Computed values

Nb(110)/Cu2HgSiTe4(001)
functional: r2SCAN+rVV10
minimum interfacial distance: 2.68 Å
interface dipole barrier: 0.136 eV

Cs3Tb2DyS6 (C2/m), missing Cs atom, 4g position, fractional coordinates 0, 0.33, 0, growth environment where the defect forms most readily
functional: r2SCAN+rVV10 with HSE06 band edges
remark: further charges may be stable
defect formation enthalpy with the Fermi energy at midgap: 0.00 eV

AgW(PO4)2 (C2/m)
functional: r2SCAN+U and HSE06
static dielectric constant κ: 8.8

Li5H4 (P-3m1)
functional: r2SCAN+rVV10, for the best-conducting or the mean polarisation
photon energy at which the interband ε_2 reaches 1 for the best-conducting or the mean polarization: 3.94 eV
ħω_p of the lowest plasmon (most conductive polarisation or polarisation average): 1.63 eV

SrPdAl (Pbcm)
functional: DFT-r2SCAN
maximum ρλ over the transport axes: 59.4 ×10⁻¹⁶ Ω m²

Na6Ge2S7 (C2/c)
functional: DFT-HSE06
calculated energy gap: 3.67 eV

lanarkite-type Pb2O(SeO4)
functional: DFT-r2SCAN
maximum phonon frequency: 892 cm⁻¹
highest longitudinal-optic mode frequency at the Brillouin zone centre: 891 cm⁻¹
⟨ω_ph⟩: 305 cm⁻¹
Debye temperature from the mean phonon frequency: 585 K
largest phonon band gap: 338 cm⁻¹
zero-point energy: 56.7 meV per atom

C12H20AuF6N4Sb (P-1)
functional: r2SCAN+rVV10
calculated minimum direct band gap with spin-orbit coupling: 3.47 eV

Ta2V2WMo (P4mm)
functional: DFT-PBEsol
lowest zone-center optical phonon frequency (negative if imaginary): 42.54 cm⁻¹

ordered W0.5Mo0.5S2 (P-6m2), -2% axial strain in the [11-20] direction
functional: PET-OMAD-S+D3(BJ) (machine-learned potential)
lowest zone-center optical phonon frequency (negative if imaginary): 35.19 cm⁻¹

CaAgO2 (Cmmm)
functional: DFT-r2SCAN
ΔH_f: -1.72 eV per atom

Tl2CrPu3O12 (C2/m)
functional: r2SCAN+U
average volume of thallium atoms by Bader partitioning: 31.2 Å³
average volume of chromium atoms by Bader partitioning: 7.6 Å³
average volume of plutonium atoms by Bader partitioning: 13.9 Å³
average volume of oxygen atoms by Bader partitioning: 13.9 Å³

TiCuZnIn (Pmmm)
functional: DFT-r2SCAN
total magnetic moment per atom: 0.00 μB/atom

ZrPt2In7 (I4/mmm)
functional: DFT-r2SCAN
density of states at the Fermi level: 0.29 per eV per atom

double perovskite La2MgHfO6, p-type carriers
functional: r2SCAN+SOC
maximum power factor divided by relaxation time at room temperature: 10 ×10¹⁰ W/(m K² s)

BaY2Te4 (Pnma)
functional: r2SCAN+rVV10
specific heat at constant volume at 298 K: 0.207 J/(g K)

CrMoSe4 (P-6m2)
functional: r2SCAN+rVV10
calculated energy gap: 0.00 eV

SrBi2Nb2O9 (Cmc21)
functional: RPBE
remark: without LO-TO splitting
top zone-centre optical mode: 827 cm⁻¹

TlSr2SbO6 (P2_1/c)
functional: DFT-HSE06
calculated energy gap: 2.41 eV

Nb8InC4 (C2/m)
functional: DFT-r2SCAN
V/N: 14.6 Å³/atom

Ba2SnIn (Cm), uniaxially strained by -4.5% along [100], zero transverse strain
functional: PET-MAD-S 1.6 (machine-learned potential)
strain energy: 12.24 meV per atom
longitudinal stress in uniaxial tension (+) or compression (−): -2.002 GPa

Ag3Au3Cu (Imm2)
functional: DFT-HSE06
ΔH_f: -0.03 eV per atom

Co4Ni15Ge (P4/mmm)
functional: DFT-r2SCAN
density of states at the Fermi level: 0.99 per eV per atom

Ca2LaPt (Cmcm)
functional: DFT-r2SCAN
on-site magnetic moment m_La: 0.08 μ_B

magnesium sulphate (F-43m)
functional: DFT-r2SCAN
electron effective mass for density of states calculations: 0.65 m_e
effective density of states in the conduction band at room temperature: 1.3e+19 per cm³
ΔE to next CB: 3.13 eV
effective hole mass: 3.6 m_e
valence-band density-of-states effective mass: 16 m_e
effective DOS N_v (T = 300 K): 1.7e+21 per cm³

Y3IrAu2 (P4/mmm)
functional: DFT-r2SCAN
mean atoms-in-molecules (AIM) charge on Y: 1.72 e
mean atoms-in-molecules (AIM) charge on Ir: -1.94 e
mean atoms-in-molecules (AIM) charge on Au: -1.61 e

KTlO2 (R-3m), gap: own, wavelength: 2000, height: 400
functional: MPB, on r2SCAN+rVV10
minimum center-to-center spacing of two waveguides at a wavelength of 2000 nm: 2412 nm

Co(H2PO2)Cl·H2O (Pbca)
functional: DFT-HSE06
calculated smallest direct gap: 4.82 eV

MnCoGe (P3m1)
functional: DFT-r2SCAN
S11 + S12 at 0 K: 3.06 1/TPa
elastic compliance constant s13 at T = 0 K: -1.28 1/TPa
elastic compliance constant s33 at T = 0 K: 7.29 1/TPa

CoPd2Te4 (C2/m)
functional: DFT-r2SCAN
mean atoms-in-molecules (AIM) charge on Co: 0.34 e
mean atoms-in-molecules (AIM) charge on Pd: -0.15 e
mean atoms-in-molecules (AIM) charge on Te: -0.01 e

ScPdZn (Cmcm)
functional: DFT-r2SCAN
a: 4.280 Å
lattice parameter b: 9.109 Å
lattice constant c: 5.247 Å
mass per unit volume: 7.039 g/cc
nearest-neighbor distance averaged over all atoms: 2.682 Å
measured: a = 4.295, b = 9.077, c = 5.279 Å (single crystal, single-crystal X-ray diffraction, on the paper's own axes)

Zr2Ta2C3Si (Imm2)
functional: r2SCAN+SOC
calculated energy gap: 0.00 eV